[r2SCAN] MoGe2 (molybdenum digermanide) (Pnma, #62): average volume per atom = 16 Å³ per atom [experimental value: volume = 15.65 Å³/atom (diffraction)]
[r2SCAN] CaCu4P2 (R-3m): average volume per atom = 15 Å³ per atom
[r2SCAN] AgInTe2 (I-42d), at 2 GPa: average volume per atom = 33 Å³ per atom [experimental value: AgInTe2 (I-42d) at ambient pressure: volume = 33.02 Å³/atom (diffraction)]
[r2SCAN] Ti4In3B2 (P63/mmc, #194): average volume per atom = 17 Å³ per atom
[r2SCAN] NaBaBi (F-43m): average volume per atom = 43 Å³ per atom [experimental value: NaBaBi (P-62m): volume = 36.16 Å³/atom (diffraction)]
[r2SCAN+U] UPu2F8 (C2/m, #12): average volume per atom = 18 Å³ per atom
[r2SCAN+D3(BJ)] TiSn3S3Se5 (P3m1, #156), uniaxial strain ∥ [1-100]: +0.8% (remark: doubtful): average volume per atom = 24 Å³ per atom
[r2SCAN+rVV10] C4H6ClNO6S2 (P212121, #19): average volume per atom = 11 Å³ per atom
[r2SCAN] Ti6Nb2Bi (P21/m, #11): average volume per atom = 18 Å³ per atom
[r2SCAN+rVV10] Ba3PbCl8 (I4/mmm): average volume per atom = 31 Å³ per atom
[r2SCAN+rVV10] ordered Hg0.75Cd0.25S (I-42m, #121): average volume per atom = 25 Å³ per atom
[HSE06] zinc-blende InSb (F-43m), -1% uniaxial strain along [110] (remark: doubtful: the k-mesh, or the interpolation on it, may be too coarse): average volume per atom = 35 Å³ per atom [experimental value: unstrained InSb (F-43m): volume = 34.12 Å³/atom (diffraction)]
[r2SCAN] RhSi29N40 (Pm, #6): average volume per atom = 10 Å³ per atom
[PBEsol] NbCo2 (P63/mmc, #194), uniaxial strain ∥ [0001]: -1%: average volume per atom = 12 Å³ per atom [experimental value: unstrained NbCo2 (Fd-3m): volume = 12.95 Å³/atom (diffraction)]
[TM] IrIn (Pm-3m): average volume per atom = 17 Å³ per atom
[r2SCAN] Co5Ni4Rh (P1, #1): average volume per atom = 11 Å³ per atom
[r2SCAN+rVV10] C8H6N6O5 (P-1): average volume per atom = 10 Å³ per atom
[MACE-MPA-0+D3(BJ) (machine-learned potential)] KInC2O6 (R-3): average volume per atom = 14 Å³ per atom
[r2SCAN+rVV10] Te2Se (R3m, #160): average volume per atom = 31 Å³ per atom
[r2SCAN+rVV10] FrAg3S2 (P-3m1, #164): average volume per atom = 30 Å³ per atom
[HSE06] NaSnH (P21/m, #11): average volume per atom = 22 Å³ per atom
[r2SCAN] ZrTa5Nb4 (P4/mmm, #123): average volume per atom = 19 Å³ per atom
[r2SCAN] Al6C3N2 (R-3m, #166): average volume per atom = 11 Å³ per atom [experimental value: volume = 11.08 Å³/atom (diffraction)]
[PBEsol] Mg2OS (Cm): average volume per atom = 16 Å³ per atom
[r2SCAN] Rh7Pt3 (C2/m, #12): average volume per atom = 14 Å³ per atom
[revTPSS] Cd4Se3Te (Pm): average volume per atom = 31 Å³ per atom
[PBEsol] Y4PdAu2Zn (R-3m), +1% uniaxial strain along [11-20]: average volume per atom = 22 Å³ per atom
[r2SCAN] SrCa2Zn9 (R-3m): average volume per atom = 19 Å³ per atom
[r2SCAN] CuMg2O3 (C2/m, #12): average volume per atom = 9 Å³ per atom
[PBEsol] KPtIr2O6 (Cmmm, #65): average volume per atom = 12 Å³ per atom
[r2SCAN] ordered Cu3Ge0.25Si0.75 (P4/mmm, #123): average volume per atom = 12 Å³ per atom
[r2SCAN] AlIn3N2PAs (P1, #1), uniaxial strain ∥ [001]: -3%: average volume per atom = 19 Å³ per atom